Simulation summary

Ca2NiSi (space group Amm2, orthorhombic) by r²SCAN => real part of the dielectric constant at a wavelength of 633 nm 0.53, absorptive part ε2 of the complex permittivity for 633 nm light 12
Sr2PdAu2 (space group C2/m) by r²SCAN => E_form -0.7 eV atom⁻¹
RbGaCr2O8 (space group C2/m, monoclinic), Si-on-Ga substitution by r2SCAN with HSE06 band edges (remark: further charges may be stable) => E(0/+1) - E_VBM 2.52 eV, E_CBM - E(0/+1) 1.24 eV
LaNiAgSi2 (100) surface (space group P4/nmm, tetragonal), film thickness 6.3 Å by LDA (remark: doubtful) => near-Fermi-level density of states (DOS, window half-width ≈ 0.2 eV) 0.759 states/eV per atom
ZrMo2O8(001) (C2/c) covered by NiAl(110) (Pm-3m) by r2SCAN+rVV10 (remark: this method failed a lab check: work of separation) => work of separation 1.10 J/m^2
Ca3FeO5 (space group P63/mmc, hexagonal) by r2SCAN, by a search for non-collinear orders => net magnetic moment (non-collinear calculation) 0.00 μB per formula unit
C9H5N (space group P-1) by r2SCAN+rVV10 => conduction-band effective mass 2.70 m₀
In5GaI6 (space group C2/m, monoclinic) by r2SCAN+rVV10 => electric field gradient (EFG) Vzz at gallium nuclei 0.71 ×10²¹ V/m², asymmetry parameter of the electric field gradient at Ga 0.01, Ga quadrupolar coupling constant CQ (absolute value) 2.96 MHz, frequency of the uppermost Ga NQR line 1.48 MHz
ZrSi2 (space group P6222) by GGA-PBEsol => bulk elastic modulus 142 GPa
SrTiSi2O7 (space group Cmcm, orthorhombic), absolute temperature 300 K by r²SCAN => frequency at which the normalised accumulated lattice thermal conductivity for 100 nm crystallites reaches 50% 117 cm⁻¹, frequency at which the normalised accumulated lattice thermal conductivity for 100 nm crystallites reaches 90% 441 cm⁻¹
hexagonal La2O3, complex formed by a Hf-on-La substitution and a Sr-on-La substitution by r²SCAN => pair binding energy for Hf_La^• + Sr_La′ -> (Hf_La-Sr_La)^× (energy cost of separating the pair) 0.24 eV
NaAlO2 (space group Pna21, orthorhombic) by r²SCAN => E_form -2.8 eV atom⁻¹ [experiment: formation enthalpy -2.9359 eV/atom (298 K)]
Mn18Be8AlSi27 (space group P4mm) by r²SCAN => atomic volume 11 Å3/atom
Mg2NbPd8 (space group C2/m, monoclinic) by r²SCAN => density of states at the Fermi energy 0.56 per eV per atom
FrZnAs (space group P-6m2, hexagonal), Ga-on-Zn substitution, sublattice concentration 1/12 by GGA-PBEsol => substitution energy E_sub 0.5 eV
VZn5Pt3 (space group Imm2) by HSE => calculated electronic band gap 0.0 eV
HfNiPt6 (space group P4/mmm, tetragonal) by r²SCAN => Hf 5d PDOS at EF (states/eV/Hf atom) 0.31, Ni 3d PDOS at EF (states/eV/Ni atom) 1.55, Pt 5d PDOS at EF (states/eV/Pt atom) 0.88
Ta5Sb4 (space group I4/m) by r²SCAN => atomic volume 21 Å3/atom [experiment: volume 20.62 Å³/atom (293 K, diffraction)]
Ti4Zn2O (space group C2/m), (31-1) surface by r²SCAN => electron work function 3.9 eV
Au6Ga2Sb (space group C2/m, monoclinic) by r²SCAN => electric field gradient (EFG) Vzz at gallium nuclei -1.60 ×10²¹ V/m², asymmetry parameter of the electric field gradient at Ga 0.67, Ga quadrupolar coupling constant CQ (absolute value) 6.62 MHz, frequency of the uppermost Ga NQR line 3.55 MHz, electric field gradient (EFG) Vzz at antimony nuclei -18.2 ×10²¹ V/m², asymmetry parameter of the electric field gradient at Sb 0.04
V6IrSi (space group F4132), (211) surface by r²SCAN => electron work function 4.2 eV
CsMgAuS2 (space group Cmme, orthorhombic) by HSE => calculated smallest direct band-gap energy Eg,dir 2.90 eV, calculated E_gap with SO coupling 2.71 eV, calculated minimum direct band gap with spin-orbit coupling 2.71 eV
SrSnI4 (space group C2/m) by r2SCAN+rVV10 => calculated smallest direct band-gap energy Eg,dir 2.57 eV, calculated E_gap with SO coupling 2.30 eV
Ag2In2Mo9S11 (space group C2/c) by HSE => atomic volume 20 Å3/atom